Simulation summary

| formula | space group | case | theory | remark | result | experimental value |
|---|---|---|---|---|---|---|
| RbMgSbS$_{3}$ | P2$_{1}$/m | - | r2SCAN+rVV10 | - | avg. Bader vol. (Rb) 28.0 Å^3; avg. Bader vol. (Mg) 6.2 Å^3; avg. Bader vol. (Sb) 23.3 Å^3; avg. Bader vol. (S) 34.9 Å^3 | - |
| RbErS$_{2}$ | R-3m | electron carriers | r2SCAN+SOC | - | Seebeck coefficient at 900 K and a carrier concentration of 1e+18 cm⁻³ -674 uV/K; Seebeck coefficient at 900 K and a carrier concentration of 1e+19 cm⁻³ -476 uV/K; Seebeck coefficient at 900 K and a carrier concentration of 1e+20 cm⁻³ -282 uV/K; Seebeck coefficient at 900 K and a carrier concentration of 1e+21 cm⁻³ -114 uV/K | - |
| La4Ir3 | I-43d | - | r2SCAN | - | avg. Bader vol. (La) 22.1 Å^3; avg. Bader vol. (Ir) 31.0 Å^3 | - |
| TlAl2Br8 | C2/m | - | r2SCAN+rVV10 | - | formation energy -1.06 eV/atom | - |
| LuPt$_{2}$Al | Fm-3m | on the lattice of ScPt2Al | HSE06 | - | calculated electronic band gap 0.00 eV | - |
| Na2WF7 | C2/c | - | r2SCAN+U | - | energy above the hull (EAH) 27 meV/atom; ρ 4.60 g cm⁻³ | - |
| Sr$_{2}$Ca(BO$_{3}$)$_{2}$ | R-3m | oxygen monovacancy (VO) | DD-RSH-CAM | further charges may be stable; The perfect crystal gains by a distortion that a defect or a carrier set off in another calculation, so it is probably unstable at 0 K, and these numbers are for the undistorted form | (+2/+1) thermodynamic transition level above the valence band edge 4.24 eV; (+2/+1) thermodynamic transition level below the conduction band edge 2.99 eV; (+1/0) thermodynamic transition level above the valence band edge 4.53 eV; (+1/0) thermodynamic transition level below the conduction band edge 2.70 eV | - |
| DyCrTeO6 | P-31c | - | r2SCAN+U | 4f levels left out | calculated smallest direct band-gap energy E$_{g}$,dir 3.36 eV; calculated electronic band gap E$_{g}$ with SOC included 3.19 eV | - |
| Ca$_{4}$P$_{6}$N$_{12}$S | I-43m | - | r2SCAN | - | clamped-ion dielectric permittivity ε(∞) 3.78; ionic dielectric constant ε$_{ion}$ 7.09; refraction index 1.94; n$_{max}$ − n$_{min}$ 0.000; normal-incidence reflectance below the band gap 0.103; electronic dipole polarizability 37.3 Å³ per formula unit | - |
| Rb$_{2}$AuI$_{8}$ | C2/m | - | r2SCAN+rVV10 | - | Bader partial charge averaged over Rb sites 0.84 e; Bader partial charge averaged over Au sites 0.13 e; Bader partial charge averaged over I sites -0.23 e | - |
| ordered Mg$_{0.5}$Zn$_{0.5}$CN$_{2}$ | I2$_{1}$2$_{1}$2$_{1}$ | - | HSE06 | - | calculated smallest direct band-gap energy E$_{g}$,dir 5.33 eV | - |
| Ti$_{2}$Te | C2/m | - | r2SCAN | - | normalized volume derivative of the magnetic moment, (V/M)(dM/dV) 6.45; B 70.7 GPa | - |
| K2N2F | C2/m | - | AM05 | - | density of electronic states g(E) within roughly 0.4 eV on either side of the Fermi level 0.390 states/eV per atom | - |
| Heusler Ni$_{2}$CuSn | - | -2% biaxial strain in the (111) plane | r2SCAN | - | lattice parameter along the a axis 5.870 Å; ρ 9.848 g cm⁻³; mean NN distance 2.517 Å; shortest Sn–neighbor distance in the first coordination shell 2.530 Å; d$_{max}$ from Sn to its first coordination shell 2.579 Å; ε$_{⊥}$ (normal to the (111) plane) 1.630 % | unstrained Ni2CuSn (D0_3, Fm-3m): a = 5.934 Å |
| Ba3SrY2Sb2O12 | R3 | electrons | r2SCAN+SOC | - | Seebeck coefficient at 900 K and a carrier concentration of 1e+18 cm⁻³ -613 uV/K; Seebeck coefficient at 900 K and a carrier concentration of 1e+19 cm⁻³ -417 uV/K; Seebeck coefficient at 900 K and a carrier concentration of 1e+20 cm⁻³ -241 uV/K; Seebeck coefficient at 900 K and a carrier concentration of 1e+21 cm⁻³ -95 uV/K | - |
| Mg$_{2}$Cu$_{3}$Zn | R-3m | - | r2SCAN | - | absorption cross section per unit volume of a small sphere in water from 400 to 700 nm 22 μm²/μm³; absorption cross section per unit volume of a small sphere in water from 700 to 1350 nm 2.7 μm²/μm³ | - |
| AuCu$_{2}$Zn | P4/mmm | zinc-site lithium (LiZn), 1 in 8 | HSE06 | doubtful: it includes the strain energy of another functional's geometry | energy of substitution -0.27 eV | - |
| indium gallium oxide glass (Ga/(In+Ga) = 0.29) | - | - | r2SCAN+rVV10 | a learned potential made the glass | c$_{v}$ (harmonic, 100 K) 0.173 J g⁻¹ K⁻¹; c$_{v}$ (harmonic, 150 K) 0.251 J g⁻¹ K⁻¹; c$_{v}$ (harmonic, 200 K) 0.312 J g⁻¹ K⁻¹; c$_{v}$ (harmonic, 250 K) 0.356 J g⁻¹ K⁻¹; c$_{v}$ (harmonic, 300 K) 0.387 J g⁻¹ K⁻¹; c$_{v}$ (harmonic, 400 K) 0.427 J g⁻¹ K⁻¹ | - |
| Ca3AlN3 | P63/m | - | r2SCAN | - | electron effective mass 0.28 m₀ | - |
| LaY$_{4}$Al | P4/mmm | - | r2SCAN | - | La-5d N(E$_{F}$) per eV per La atom 0.71; La-4f N(E$_{F}$) per eV per La atom 0.083; Y-4d N(E$_{F}$) per eV per Y atom 0.67; Al-3p N(E$_{F}$) per eV per Al atom 0.25 | - |
| telluropalladinite (Pd$_{9}$Te$_{4}$) | - | - | r2SCAN | - | formation energy -0.32 eV/atom | - |
| Cs2MgH4 | I4/mmm | -1.2% biaxial strain in the (100) plane | PBEsol | - | lowest Γ-point phonon frequency excluding acoustic modes (imaginary reported as negative) 63.35 cm⁻¹; mean high-frequency relative permittivity 3.900; n$_{avg}$ (long-wavelength limit, mean over directions) 1.975 | - |
| AuInTe$_{4}$ | C2/m | - | r2SCAN+rVV10 | - | formation energy -0.15 eV/atom | - |
| Zr$_{3}$Ga/Al$_{2}$O$_{3}$ gate stack | - | - | r2SCAN with HSE06 band edges | a learned potential made the glass; doubtful | p-type Schottky barrier 4.596 eV | - |
| Ti$_{0.7}$Ge$_{0.19}$La$_{0.11}$O$_{1.95}$ glass | - | - | r2SCAN+rVV10 | a learned potential made the glass | mass density 4.334 g cm⁻³; Young's modulus 111 GPa; average number of nearest neighbors per cation 5.63; average bond distance 2.006 Å; E$_{form}$ -3.07 eV/atom | - |
| ordered LaSb$_{0.8}$P$_{0.2}$ | I4/mmm | - | r2SCAN+rVV10 | - | shortest La–P distance 3.03 Å; shortest La–Sb distance 3.18 Å | - |
| L21 NbNi$_{2}$Sn | - | - | GAM | - | calculated electronic band gap 0.00 eV | band gap = 0 eV (a metal, no gap) |
| hafnium zirconium strontium oxynitride glass (Hf$_{0.37}$Zr$_{0.33}$Sr$_{0.3}$O$_{0.832}$N$_{0.578}$) | - | - | r2SCAN with HSE06's shift | a learned potential made the glass | calculated Tauc gap 3.305 eV; refractive index at 633 nm 2.276 | - |
| LaSc$_{3}$Ni$_{8}$ | P3m1 | - | r2SCAN | - | formation energy -0.38 eV/atom | - |
| monoclinic ScAl$_{3}$N$_{4}$(010) [wurtzite (11-20)] on a 4H SiC(11-20) substrate | - | - | r2SCAN+rVV10 | - | work of separation W$_{sep}$ 4.33 J/m2; closest atomic contact across the interface 1.77 Å; interface dipole (ID) -2.49 eV | - |
| Cu9SbAs2S12 | I-42m | - | r2SCAN+SOC | The undoped crystal's own electrons and holes change the coefficient by 10 μV/K or more up to 10²⁰ per cm³ at 300 K, up to 10²⁰ at 600 K and up to 10²¹ at 900 K, and the second set's often at heavier doping and lower temperature too. Those values hang on the overlap, and on giving electrons and holes the same relaxation time. r2SCAN can close a real gap. HSE06 gives these bands a gap of 0.62 eV | intrinsic carrier conc. (T = 300 K) 6.3e+19 per cm³; intrinsic carrier conc. (T = 600 K) 1.3e+20 per cm³; intrinsic carrier conc. (T = 900 K) 2.4e+20 per cm³ | - |
| In$_{0.35}$Sc$_{0.65}$TaO$_{4}$ | P2/c | chemically disordered alloy | HSE06 | - | band gap from the valence band maximum to the conduction band edge near k = (0.12, 0, −0.36) 5.78 eV; band gap from the valence band maximum to the conduction band edge near k = (0.05, 0.5, −0.34) 5.96 eV; band gap from the valence band maximum to the conduction band edge near k = (0.27, 0.5, −0.36) 5.97 eV; band gap from the valence band maximum to the conduction band edge near k = (0.36, 0, 0.39) 6.04 eV; band gap to the lowest conduction band at (0, 0.5, 0) on the Brillouin zone boundary 6.04 eV; band gap from the valence band maximum to the conduction band edge near k = (0.33, 0, −0.26) 6.07 eV | - |